Computed values

| formula | symmetry | system | functional | remark | result | lab value |
|---|---|---|---|---|---|---|
| AlGaSe<sub>3</sub> | Cc | - | r²SCAN+rVV10 | - | specific heat at constant volume at 298 K 0.343 J/g·K | - |
| SiTe | Cmc21 | sheet, 2 layers | SevenNet-l3i5+D3(BJ) (machine-learned potential) | doubtful | cleaving energy 0.3 J/m^2 | - |
| Ga<sub>2</sub>CaTe<sub>4</sub> | Cccm | - | HSE | - | computed E<sub>gap</sub> 0.9 eV | - |
| Bi2GeO5 | Cmc21 | - | r²SCAN | - | cell volume per atom 15 Å3/atom | volume 14.46 Å³/atom (diffraction) |
| IrRuY<sub>2</sub> | P4/mmm | - | r²SCAN | - | average QTAIM atomic volume of Y 13.9 Å^3; average QTAIM atomic volume of Ru 24.5 Å^3; average QTAIM atomic volume of Ir 26.4 Å^3 | - |
| In2AlGaO6 | Cm | - | r²SCAN+D3(BJ) | - | formation energy per atom -2.2 eV atom⁻¹ | - |
| MnFe<sub>2</sub>Sb<sub>2</sub>P<sub>6</sub>O<sub>24</sub> | R-3 | - | r²SCAN+U | - | second-order elastic constant C<sub>15</sub> 4.1 GPa | - |
| RhNa<sub>2</sub>Rb<sub>3</sub>F<sub>9</sub> | P-3m1 | - | r²SCAN shifted to the HSE06 gap | - | computed optical absorption onset relative to E<sub>g</sub> 0.01 eV; absorption threshold for vertical transitions at α = 10 μm⁻¹ 5.00 eV; α at 589 nm (direct transitions only) 1.1 per μm; ideal solar cell efficiency for a 0.5 μm thick absorber with direct absorption only 18.8 % | - |
| Ce2AcPt4 | Immm | - | r²SCAN | - | electronic density of states at the Fermi level N(E<sub>F</sub>) 1.35 per eV per atom | - |
| TaCoP | Pnma | (012) surface | r²SCAN | - | surface energy 2.3 J/m^2 | - |
| LaF | I41/amd | - | r²SCAN+rVV10 | - | mass density 5.58 g/cc; energy above the convex hull of competing phases 80 meV/atom; E<sub>coh</sub> per atom 5.52 eV atom⁻¹; total density of states (TDOS) at E<sub>F</sub> 0.48 per eV per atom | - |
| Hg<sub>0.3125</sub>Zn<sub>0.6875</sub>Se<sub>0.9375</sub>Te<sub>0.0625</sub>/Hg<sub>0.3125</sub>Cd<sub>0.6875</sub>S<sub>0.875</sub>Te<sub>0.125</sub> heterojunction on InP(001) | - | - | HSE06 with spin–orbit coupling | - | conduction band lineup (Hg<sub>0.3125</sub>Cd<sub>0.6875</sub>S<sub>0.875</sub>Te<sub>0.125</sub> measured from Hg<sub>0.3125</sub>Zn<sub>0.6875</sub>Se<sub>0.9375</sub>Te<sub>0.0625</sub>) -0.293 eV; valence band lineup (Hg<sub>0.3125</sub>Zn<sub>0.6875</sub>Se<sub>0.9375</sub>Te<sub>0.0625</sub> measured from Hg<sub>0.3125</sub>Cd<sub>0.6875</sub>S<sub>0.875</sub>Te<sub>0.125</sub>) 0.242 eV; computed band gap E<sub>g</sub> of Hg<sub>0.3125</sub>Zn<sub>0.6875</sub>Se<sub>0.9375</sub>Te<sub>0.0625</sub> 1.168 eV; computed band gap E<sub>g</sub> of Hg<sub>0.3125</sub>Cd<sub>0.6875</sub>S<sub>0.875</sub>Te<sub>0.125</sub> 1.118 eV | - |